First-principles data

chalcopyrite silver indium selenide (space group #122), +0.5% biaxial strain parallel to (110)
functional: r²SCAN
mean atomic volume: 28 A^3/atom
lab value: unstrained AgInSe2 (I-42d): volume = 27.00 Å³/atom (diffraction)

AgGaO2 (space group Pna21), neutral Ga vacancy, Ga-rich
functional: r²SCAN
remark: ends as Ag on Ga's site beside a vacancy of Ag
total moment difference (final − initial): 1 μB

tetragonal TiTa2Nb5 (space group #139)
functional: r²SCAN
reflectance dip wavelength: 560 nm
reflectance at the dip minimum: 47 %

Zr2Fe2Al (space group Immm)
functional: revTPSS
remark: doubtful: it includes the strain energy of another functional's geometry
formation energy from the elements: -0.3 eV atom⁻¹